Q: What does r2SCAN give for ScZr₄S₈ (space group No. 166)?
A: The stiffness coefficient c11 is 153 GPa, the stiffness coefficient c12 is 35.2 GPa, the stiffness coefficient c13 is 35.9 GPa, the stiffness coefficient c33 is 90.7 GPa, the stiffness coefficient c44 is 39.2 GPa and the stiffness coefficient c14 is -10.2 GPa.

Task: estimate the HSE06 + spin-orbit coupling result for electrons in orthorhombic RuTe₂.
Answer: 900 K Seebeck coefficient when doped to 1e+18 carriers per cubic centimeter -600 μV K⁻¹, 900 K Seebeck coefficient when doped to 1e+19 carriers per cubic centimeter -571 μV K⁻¹, 900 K Seebeck coefficient when doped to 1e+20 carriers per cubic centimeter -379 μV K⁻¹ and 900 K Seebeck coefficient when doped to 1e+21 carriers per cubic centimeter -200 μV K⁻¹

Q: What does r2SCAN give for Li₅ReN₄ (space group No. 59)?
A: The computed Eg (direct) is 3.32 eV and the bandgap calculated with spin–orbit coupling (SOC) is 3.32 eV.

Task: estimate the r2SCAN result for BePdO₃ (space group No. 167).
Answer: volume per atom 9.2 A^3/atom

Task: estimate the r2SCAN+rVV10 result for LiTl2SnBr5 (space group Cmc21).
Answer: average electron effective mass 0.48 m_e

Q: What does HSE06 + spin-orbit coupling give for electrons in La₃NS₃ (space group No. 62)?
A: The peak thermoelectric power factor per relaxation time at room temperature is 3.3 ×10¹⁰ W/(m K² s), the peak thermoelectric power factor per relaxation time at 600 K is 9.2 ×10¹⁰ W/(m K² s) and the peak thermoelectric power factor per relaxation time at 900 K is 15 ×10¹⁰ W/(m K² s).

Q: What does r2SCAN+rVV10 give for ordered Hg₀.₂Cd₀.₈S (space group No. 160)?
A: The compression modulus is 63 GPa.

In experiments on MgSiO3 (R-3), the volume is 8.75 Å³/atom (diffraction).
Q: What does r2SCAN give for MgSiO₃ ilmenite?
A: The volume per atom is 8.7 A^3/atom.

Q: What does r2SCAN give for Nb₃CuAu₂Zn₆ (space group No. 65) (ε_[010] = -3.6%, uniaxial)?
A: The volume per atom is 15.2 A^3/atom.

Q: What does HSE06 give for FeSeBr₇ (space group No. 7)?
A: The computed Eg (direct) is 2.75 eV.

Task: estimate the r2SCAN result for SrPtCuAs₂ (space group No. 129).
Answer: stiffness coefficient c11 140 GPa, stiffness coefficient c12 67.2 GPa, stiffness coefficient c13 72.4 GPa, stiffness coefficient c33 151 GPa, stiffness coefficient c44 46.6 GPa and stiffness coefficient c66 32.7 GPa

Task: estimate the MACE-MPA-0 (machine-learned potential) result for TiMoN2 (space group P-3m1).
Answer: shear modulus (VRH average) 164.7 GPa, aggregate Young's modulus Y (VRH) 428.8 GPa, elastic stiffness c11 578.7 GPa, elastic stiffness c12 233.1 GPa, elastic stiffness c13 230.6 GPa and elastic stiffness c33 709.5 GPa

Task: estimate the PBEsol result for stannite-type Cu₂MnGeSe₄.
Answer: elastic stiffness c13 55.65 GPa, elastic stiffness c33 84.42 GPa, elastic stiffness c44 29.56 GPa, largest on-site spin moment 4.039 μB, Poisson's ratio from the Hill-averaged bulk and shear moduli 0.351 and longitudinal sound speed in the polycrystalline material 4.187 km s⁻¹

Task: estimate the HSE06 result for MnNi₃Ga₂ (space group No. 164) (under biaxial strain of +0.75% in the (0001) plane).
Answer: magnetic moment per atom 1.00 μB/atom

Task: estimate the r2SCAN result for MnPt₃Ga₂ (space group No. 12).
Answer: density of states at the Fermi level with spin-orbit coupling 0.21 per eV per atom

Q: What does MACE-MPA-0 (machine-learned potential) give for BaCa2Se2S (space group Imm2)?
A: The volume per atom is 29.4 A^3/atom.

Task: estimate the PBEsol result for a neutral Mg-on-Co antisite in MgZrCo (space group Cmcm) (36-atom cell, from the pure elements) (remark: doubtful).
Answer: defect formation energy 1.62 eV

Q: What does r2SCAN give for Mg₇In₄Sn (space group No. 164)?
A: The formation enthalpy is -0.08 eV atom⁻¹.

Task: estimate the r2SCAN result for NdMnSi₂ (space group No. 63).
Answer: compression modulus 85 GPa

Task: estimate the r2SCAN+rVV10 result for Ba₂PbTe₃ (space group No. 71).
Answer: computed band gap Eg 1.90 eV

Q: What does PET-OMAD-S (machine-learned potential) give for neutral v_Nb (5-fold site) in Hf₂Nb₂CN₂ (space group No. 44) (35-atom supercell, elemental reference states)?
A: The defect formation energy is 3.92 eV.

Q: What does r2SCAN+rVV10 shifted to the HSE06 gap give for PuI4 (space group P-1)?
A: The long-wavelength refractive index is 3.29, the ε_inf is 10.8, the index of refraction at 589 nm is 2.01, the birefringence in the long-wavelength limit is 0.583, the Δn(589 nm) is 0.284 and the threshold energy for direct absorption of 1 per micrometer is 0.49 eV.

Task: estimate the PBEsol result for Ba4CaSe5 (space group R-3m) (on the lattice of Ba4CaTe5).
Answer: lowest Γ-point phonon frequency excluding acoustic modes (imaginary reported as negative) 26.97 1/cm

Q: What does PET-MAD-S 1.6+D3(BJ) (machine-learned potential) give for CdHg5S4Te2 (space group P3m1) (+2% uniaxial strain along [11-20])?
A: The lowest Γ-point phonon frequency excluding acoustic modes (imaginary reported as negative) is 14.41 1/cm.